Crystal, Space group, System, Functional, Result, observed
Ag, Fm-3m, -1.5% biaxial strain in the (001) plane, LDA, "density of states within about 0.2 eV of the Fermi level 0.249 states/eV per atom; mean Fermi velocity 14.77 10⁵ m/s; Drude plasma energy (mean over directions) 9.482 eV; Drude plasma energy (in the basal plane) 9.474 eV; Drude plasma energy (along c) 9.496 eV; resistivity times mean free path, ρλ (mean over directions) 8.206 10⁻¹⁶ Ω m²", "unstrained Ag (Fm-3m): plasma energy = 9.1 eV (300 K, infrared Drude fit), plasma energy = 9.01 eV, plasma energy = 9.01 eV (Drude fit by eye to infrared optical constants)"
hafnium titanium niobium nitride (HfTiNbN3), "I4mm, No. 107", -, PBE+rVV10L, density of states within about 0.2 eV of the Fermi level 0.333 states/eV per atom, -